Calculated properties

MgSc2Te4 (Fd-3m)
functional: r²SCAN+rVV10
heat capacity at 50 K and constant volume: 70.7 J/(mol K)
heat capacity at 100 K and constant volume: 123.2 J/(mol K)
heat capacity at 200 K and constant volume: 157.5 J/(mol K)
heat capacity at 298 K and constant volume: 166.6 J/(mol K)
heat capacity at 600 K and constant volume: 172.2 J/(mol K)
heat capacity at 1000 K and constant volume: 173.6 J/(mol K)

La2Hf2O5Te2 (I4/mmm)
functional: r²SCAN+rVV10
heat capacity at 50 K and constant volume: 65 J/(mol K)
heat capacity at 100 K and constant volume: 138 J/(mol K)
heat capacity at 200 K and constant volume: 207 J/(mol K)
heat capacity at 298 K and constant volume: 235 J/(mol K)
heat capacity at 600 K and constant volume: 263 J/(mol K)
heat capacity at 1000 K and constant volume: 270 J/(mol K)

CoZrBr6 (C2/c)
functional: r²SCAN+U+rVV10
heat capacity at 50 K and constant volume: 92.8 J/(mol K)
heat capacity at 100 K and constant volume: 152.0 J/(mol K)
heat capacity at 200 K and constant volume: 184.8 J/(mol K)
heat capacity at 298 K and constant volume: 192.8 J/(mol K)
heat capacity at 600 K and constant volume: 197.6 J/(mol K)
heat capacity at 1000 K and constant volume: 199.2 J/(mol K)

barium tetraborate (BaB4O7) (Pmn21)
functional: r2SCAN meta-GGA
heat capacity at 50 K and constant volume: 14 J/(mol K)
heat capacity at 100 K and constant volume: 43 J/(mol K)
heat capacity at 200 K and constant volume: 104 J/(mol K)
heat capacity at 298 K and constant volume: 156 J/(mol K)
heat capacity at 600 K and constant volume: 242 J/(mol K)
heat capacity at 1000 K and constant volume: 276 J/(mol K)

double perovskite Sr2DyNbO6
functional: r2SCAN meta-GGA
heat capacity at 50 K and constant volume: 43 J/(mol K)
heat capacity at 100 K and constant volume: 102 J/(mol K)
heat capacity at 200 K and constant volume: 173 J/(mol K)
heat capacity at 298 K and constant volume: 205 J/(mol K)
heat capacity at 600 K and constant volume: 236 J/(mol K)
heat capacity at 1000 K and constant volume: 244 J/(mol K)

Cu2InGaSe4 (I-42m)
functional: r2SCAN meta-GGA
heat capacity at 50 K and constant volume: 72.8 J/(mol K)
heat capacity at 100 K and constant volume: 137.6 J/(mol K)
heat capacity at 200 K and constant volume: 180.0 J/(mol K)
heat capacity at 298 K and constant volume: 190.4 J/(mol K)
heat capacity at 600 K and constant volume: 196.8 J/(mol K)
heat capacity at 1000 K and constant volume: 198.4 J/(mol K)

Li2Nb2SeS3 (P3m1)
functional: r2SCAN meta-GGA
heat capacity at 50 K and constant volume: 20.8 J/(mol K)
heat capacity at 100 K and constant volume: 77.6 J/(mol K)
heat capacity at 200 K and constant volume: 149.6 J/(mol K)
heat capacity at 298 K and constant volume: 174.4 J/(mol K)
heat capacity at 600 K and constant volume: 192.8 J/(mol K)
heat capacity at 1000 K and constant volume: 196.8 J/(mol K)

BiMgRuO6 (P-31c)
functional: r2SCAN meta-GGA
heat capacity at 50 K and constant volume: 23.4 J/(mol K)
heat capacity at 100 K and constant volume: 63.0 J/(mol K)
heat capacity at 200 K and constant volume: 133.2 J/(mol K)
heat capacity at 298 K and constant volume: 171.9 J/(mol K)
heat capacity at 600 K and constant volume: 208.8 J/(mol K)
heat capacity at 1000 K and constant volume: 218.7 J/(mol K)

RbEr2Cu3S5 (Cmcm)
functional: r2SCAN meta-GGA
heat capacity at 50 K and constant volume: 96 J/(mol K)
heat capacity at 100 K and constant volume: 174 J/(mol K)
heat capacity at 200 K and constant volume: 238 J/(mol K)
heat capacity at 298 K and constant volume: 256 J/(mol K)
heat capacity at 600 K and constant volume: 270 J/(mol K)
heat capacity at 1000 K and constant volume: 273 J/(mol K)

trirutile-type lithium hexafluorogermanate (Li2GeF6)
functional: r2SCAN meta-GGA
heat capacity at 50 K and constant volume: 21.6 J/(mol K)
heat capacity at 100 K and constant volume: 68.4 J/(mol K)
heat capacity at 200 K and constant volume: 142.2 J/(mol K)
heat capacity at 298 K and constant volume: 177.3 J/(mol K)
heat capacity at 600 K and constant volume: 210.6 J/(mol K)
heat capacity at 1000 K and constant volume: 219.6 J/(mol K)

NaCrF6 (Pnma)
functional: r²SCAN+U
heat capacity at 50 K and constant volume: 43.2 J/(mol K)
heat capacity at 100 K and constant volume: 85.6 J/(mol K)
heat capacity at 200 K and constant volume: 136.0 J/(mol K)
heat capacity at 298 K and constant volume: 160.8 J/(mol K)
heat capacity at 600 K and constant volume: 187.2 J/(mol K)
heat capacity at 1000 K and constant volume: 195.2 J/(mol K)

Sr3NiIrO6 (R-3c)
functional: r²SCAN+U
heat capacity at 50 K and constant volume: 46 J/(mol K)
heat capacity at 100 K and constant volume: 117 J/(mol K)
heat capacity at 200 K and constant volume: 195 J/(mol K)
heat capacity at 298 K and constant volume: 230 J/(mol K)
heat capacity at 600 K and constant volume: 262 J/(mol K)
heat capacity at 1000 K and constant volume: 270 J/(mol K)
measured: heat capacity = 254 J/(mol K) (rhombohedral K4CdCl6-type spin chain, powder, 300 K, PPMS calorimetry)

half-Heusler ZrCoAs
functional: r2SCAN meta-GGA
heat capacity at 50 K and constant volume: 11.4 J/(mol K)
heat capacity at 100 K and constant volume: 39.3 J/(mol K)
heat capacity at 200 K and constant volume: 62.4 J/(mol K)
heat capacity at 298 K and constant volume: 69.0 J/(mol K)
heat capacity at 600 K and constant volume: 73.2 J/(mol K)
heat capacity at 1000 K and constant volume: 74.4 J/(mol K)

MAB phase manganese aluminum boride (Mn2AlB2)
functional: r2SCAN meta-GGA
heat capacity at 50 K and constant volume: 5.5 J/(mol K)
heat capacity at 100 K and constant volume: 30.0 J/(mol K)
heat capacity at 200 K and constant volume: 70.5 J/(mol K)
heat capacity at 298 K and constant volume: 91.5 J/(mol K)
heat capacity at 600 K and constant volume: 114.0 J/(mol K)
heat capacity at 1000 K and constant volume: 120.5 J/(mol K)

Pb2PdCl6 (P21/c)
functional: r²SCAN+rVV10
heat capacity at 50 K and constant volume: 97.2 J/(mol K)
heat capacity at 100 K and constant volume: 159.3 J/(mol K)
heat capacity at 200 K and constant volume: 201.6 J/(mol K)
heat capacity at 298 K and constant volume: 213.3 J/(mol K)
heat capacity at 600 K and constant volume: 221.4 J/(mol K)
heat capacity at 1000 K and constant volume: 223.2 J/(mol K)

EuIr2P2 (P3221)
functional: r2SCAN meta-GGA
heat capacity at 50 K and constant volume: 36.5 J/(mol K)
heat capacity at 100 K and constant volume: 68.5 J/(mol K)
heat capacity at 200 K and constant volume: 99.0 J/(mol K)
heat capacity at 298 K and constant volume: 111.0 J/(mol K)
heat capacity at 600 K and constant volume: 121.0 J/(mol K)
heat capacity at 1000 K and constant volume: 123.5 J/(mol K)

HgIn4As4Se (R3m)
functional: r²SCAN+rVV10
heat capacity at 50 K and constant volume: 102 J/(mol K)
heat capacity at 100 K and constant volume: 176 J/(mol K)
heat capacity at 200 K and constant volume: 226 J/(mol K)
heat capacity at 298 K and constant volume: 238 J/(mol K)
heat capacity at 600 K and constant volume: 247 J/(mol K)
heat capacity at 1000 K and constant volume: 248 J/(mol K)

Ni2PdO4 (Cmmm)
functional: r²SCAN+U
heat capacity at 50 K and constant volume: 13.3 J/(mol K)
heat capacity at 100 K and constant volume: 46.9 J/(mol K)
heat capacity at 200 K and constant volume: 102.9 J/(mol K)
heat capacity at 298 K and constant volume: 133.0 J/(mol K)
heat capacity at 600 K and constant volume: 162.4 J/(mol K)
heat capacity at 1000 K and constant volume: 170.1 J/(mol K)

MgCu4In (F-43m)
functional: r2SCAN meta-GGA
heat capacity at 50 K and constant volume: 46.2 J/(mol K)
heat capacity at 100 K and constant volume: 99.0 J/(mol K)
heat capacity at 200 K and constant volume: 133.2 J/(mol K)
heat capacity at 298 K and constant volume: 141.6 J/(mol K)
heat capacity at 600 K and constant volume: 147.6 J/(mol K)
heat capacity at 1000 K and constant volume: 148.8 J/(mol K)

RbPrTe4 (P4/nbm)
functional: r²SCAN+rVV10
heat capacity at 50 K and constant volume: 88.2 J/(mol K)
heat capacity at 100 K and constant volume: 127.2 J/(mol K)
heat capacity at 200 K and constant volume: 143.4 J/(mol K)
heat capacity at 298 K and constant volume: 147.0 J/(mol K)
heat capacity at 600 K and constant volume: 148.8 J/(mol K)
heat capacity at 1000 K and constant volume: 149.4 J/(mol K)

Ba3As2P (P-62m)
functional: r²SCAN+rVV10
heat capacity at 50 K and constant volume: 72.0 J/(mol K)
heat capacity at 100 K and constant volume: 117.0 J/(mol K)
heat capacity at 200 K and constant volume: 139.2 J/(mol K)
heat capacity at 298 K and constant volume: 144.6 J/(mol K)
heat capacity at 600 K and constant volume: 148.2 J/(mol K)
heat capacity at 1000 K and constant volume: 149.4 J/(mol K)

Ca6GeO8 (Fm-3m)
functional: r2SCAN meta-GGA
heat capacity at 50 K and constant volume: 26 J/(mol K)
heat capacity at 100 K and constant volume: 108 J/(mol K)
heat capacity at 200 K and constant volume: 243 J/(mol K)
heat capacity at 298 K and constant volume: 303 J/(mol K)
heat capacity at 600 K and constant volume: 354 J/(mol K)
heat capacity at 1000 K and constant volume: 366 J/(mol K)

SrTe2 (I4/mcm)
functional: r²SCAN+rVV10
heat capacity at 50 K and constant volume: 42.3 J/(mol K)
heat capacity at 100 K and constant volume: 63.0 J/(mol K)
heat capacity at 200 K and constant volume: 71.4 J/(mol K)
heat capacity at 298 K and constant volume: 73.2 J/(mol K)
heat capacity at 600 K and constant volume: 74.4 J/(mol K)
heat capacity at 1000 K and constant volume: 74.7 J/(mol K)

FeZrF6 (P-1)
functional: r²SCAN+U
heat capacity at 50 K and constant volume: 44.0 J/(mol K)
heat capacity at 100 K and constant volume: 95.2 J/(mol K)
heat capacity at 200 K and constant volume: 147.2 J/(mol K)
heat capacity at 298 K and constant volume: 170.4 J/(mol K)
heat capacity at 600 K and constant volume: 191.2 J/(mol K)
heat capacity at 1000 K and constant volume: 196.0 J/(mol K)